Calculated properties

Q: What does WC give for tetragonal silver indium diselenide (remark: without LO-TO splitting)?
A: The top zone-centre optical mode is 207 cm-1.
In the lab, it shows a highest zone-centre phonon of 219 cm⁻¹ (single crystal, polarised far-infrared reflectivity at room temperature).

Task: estimate the PET-MAD-S 1.6 (machine-learned potential) result for SbTlF6 (R-3) (remark: without LO-TO splitting).
Answer: top zone-centre optical mode 637 cm-1

Q: What does r2SCAN meta-GGA give for M-fergusonite lutetium orthoniobate (remark: without LO-TO splitting)?
A: The top zone-centre optical mode is 812 cm-1.

Task: estimate the r2SCAN meta-GGA result for Mg3(BO3)(OH)3 (P63/m) (remark: without LO-TO splitting).
Answer: top zone-centre optical mode 3804 cm-1